Simulation summary

crystal; symmetry; experimental value; method; result
BaCuTiSe3; Cmcm; -; DFT-r2SCAN; saturation magnetization 0.083 T
Ce3O4Br; Cmcm; -; r2SCAN+U; saturation magnetization 0.22 T
TiV2Cr; P4/mmm; -; DFT-r2SCAN; "saturation magnetization 0.35 T; spin polarization of the density of states at the Fermi level 19 %"
RbPbMoF6; Imma; -; r2SCAN+U; saturation magnetization 0.21 T
Sc2Co21B6; Fm-3m; -; DFT-r2SCAN; "saturation magnetization 1.16 T; spin polarization of the density of states at the Fermi level -57 %"
γ′-tetranickel nitride; -; -; DFT-r2SCAN; "saturation magnetization 0.19 T; spin polarization of the density of states at the Fermi level -42 %"
Eu(OH)I; C2/m; -; DFT-r2SCAN; saturation magnetization 0.88 T
Eu2P3O10; Cm; -; DFT-r2SCAN; "saturation magnetization 0.80 T; spin polarization of the density of states at the Fermi level 100 %"
KPuSn2Br8; P2/m; -; r2SCAN+rVV10; saturation magnetization 0.14 T
GdYF6; P-6; -; DFT-r2SCAN; saturation magnetization 0.74 T
Ti2FeCo2IrAl2; P-4m2; -; DFT-r2SCAN; "saturation magnetization 0.035 T; spin polarization of the density of states at the Fermi level 17 %"
ZrCo3As2; C2/m; -; DFT-r2SCAN; "saturation magnetization 0.12 T; spin polarization of the density of states at the Fermi level 27 %"
K2AgUCl8; P2/m; -; r2SCAN+U; saturation magnetization 0.029 T
CoPdAu; P4/nmm; -; DFT-r2SCAN; "saturation magnetization 0.60 T; spin polarization of the density of states at the Fermi level -66 %"
CrTa3S6; P6322; saturation moment per atom 0.273 μB (2 K, M(H) magnetometry); DFT-r2SCAN; "saturation magnetization 0.20 T; spin polarization of the density of states at the Fermi level 87 %"
Fe3GeTe2 (iron germanium telluride); P63/mmc; saturation moment per atom 0.7391 μB (2 K, vibrating-sample magnetometry); r2SCAN+rVV10; "saturation magnetization 0.69 T; spin polarization of the density of states at the Fermi level 36 %"